MnMgF₆ [R3̄], (011̄2) facet | r2SCAN+U | surface ionisation energy 9.98 eV
fergusonite LaNbO4 [C2/c], (010) surface | r²SCAN | surface ionisation energy 7.15 eV
NaIO2F2 [Cmcm], (110) surface, ending in F over I, 2 O and F, from the bulk band edges | r²SCAN | surface ionisation energy 8.08 eV
CuZrF6 [P-1], (100) surface, ending in half a plane of Cu over F, from the bulk band edges | HSE | surface ionisation energy 10.11 eV
Cd₂HgMgSe₄ [I4̄2m], (110) facet, outermost layer MgHgSe₂, subsurface Cd₂Se₂, from the bulk band edges | r2SCAN+rVV10 | surface ionisation energy 6.04 eV
ZnV2O6 [Amm2], (110) surface, 5.6 Å film | vdW-DF-cx | surface ionisation energy 7.65 eV
germanium monosulfide [P4/nmm], (101) facet, outermost layer S, subsurface Ge, from the bulk band edges | HSE | surface ionisation energy 5.10 eV [experiment: GeS (orthorhombic layered, Pnma): surface ionisation energy 5.74 eV (XPS)]
pyrite-type platinum diphosphide, (100) facet, outermost layer P, subsurface Pt, from the bulk band edges | HSE | surface ionisation energy 5.99 eV
NbLi₃Te₄ [P4̄3m], (100) facet | r2SCAN+rVV10 | surface ionisation energy 4.61 eV
MoYO₄ [C2/c], (010) facet, outermost layer 2 O, subsurface Y, from the bulk band edges | HSE | surface ionisation energy 5.90 eV
CdCu₂GeSe₃S [Cm], (010) facet, outermost layer CdGeSeS, subsurface CuSe, from the bulk band edges | r²SCAN | surface ionisation energy 5.25 eV
BiNbO4 [C2/c], (11-1) surface, ending in O (out of BiO) over Bi (out of BiO) and O, from the bulk band edges | HSE | surface ionisation energy 6.75 eV
WNb₂O₅I₆ [C2], (100) facet | r2SCAN+D4 | surface ionisation energy 5.75 eV
ScF3 [Pm-3m], (100) surface, ending in half a plane of F over ScF2, from the bulk band edges | r²SCAN | surface ionisation energy 10.98 eV
hexagonal PuH3 [P63/mmc], (10-11) surface, ending in H over 2 H, from the bulk band edges | r²SCAN | surface ionisation energy 3.96 eV
CsCl-type barium telluride, (110) facet, outermost layer BaTe, subsurface BaTe, from the bulk band edges | r2SCAN+rVV10 | surface ionisation energy 3.94 eV [experiment: BaTe (cubic, Fm-3m): surface ionisation energy 4.8 eV (298 K, photoelectric threshold)]
BaIr2Si9 [C2/c], (001) surface, ending in Si over 2 Si, from the bulk band edges | HSE | surface ionisation energy 4.56 eV
C₄H₆AgN₃ [I4̄2d], (100) facet, outermost layer 2 H, subsurface NH₂ (out of C₂NH₂), 2 C, 2 C (out of C₂NH₂) and 2 H, from the bulk band edges | HSE | surface ionisation energy 6.39 eV
lithium cadmium borate [P1̄], (110) facet, 8.8 Å film | r2SCAN+D3(BJ) | surface ionisation energy 5.48 eV
α-copper metavanadate [P1̄], (011) facet | r2SCAN+U+rVV10 | surface ionisation energy 8.35 eV
In₅AuTe₈ [C2], (100) facet, outermost layer 2 Te (out of InTe₂), subsurface In (out of InTe₂) and Te, from the bulk band edges | HSE | surface ionisation energy 5.28 eV
NbCoO₄ [C2/m], (010) facet, outermost layer NbCoO4, subsurface NbCoO4, from the bulk band edges | r2SCAN+U | surface ionisation energy 6.83 eV
LaOH [F4̄3m], (110) facet, 11.9 Å film | r²SCAN | surface ionisation energy 4.54 eV
RuSr₃LiO₆ [R3̄c], (011̄2) facet, outermost layer half a layer of LiSr, subsurface O, from the bulk band edges | r²SCAN | surface ionisation energy 3.09 eV
HfBaN₂ [P4/nmm], (100) facet, outermost layer HfBaN2, subsurface HfBaN2, from the bulk band edges | HSE | surface ionisation energy 3.26 eV
Sn₃BaO₄ [P6̄2c], (112̄0) facet, outermost layer half a layer of Sn, subsurface half a layer of O, half a layer of Sn and BaO, from the bulk band edges | r²SCAN | surface ionisation energy 4.24 eV
In₂KClBr₂ [I4/mmm], (110) facet, 9.6 Å film | r²SCAN | surface ionisation energy 4.80 eV
nickel phosphorus trisulfide [C2/m], (011) facet, outermost layer S, subsurface S, NiP and S, from the bulk band edges | HSE | surface ionisation energy 6.80 eV [experiment: NiPS3 (C2/m): surface ionisation energy 6.2 eV (UV photoelectron spectroscopy)]
Ge₇Si₂₅ [P1], (001) facet, outermost layer Ge₃Si, subsurface 4 Si, from the bulk band edges | HSE | surface ionisation energy 5.10 eV
Ti₂OTe₂ [I4/mmm], (001) facet | r2SCAN+D4 | surface ionisation energy 5.08 eV
CuAu-ordered InAlAs2 [P-4m2], (112) surface | r2SCAN+rVV10 | surface ionisation energy 5.41 eV
hexagonal gallium telluride, (0001) facet, outermost layer Te, subsurface Ga, from the bulk band edges | r2SCAN+rVV10 | surface ionisation energy 4.67 eV [experiment: GaTe (C2/m): surface ionisation energy 4.95 eV]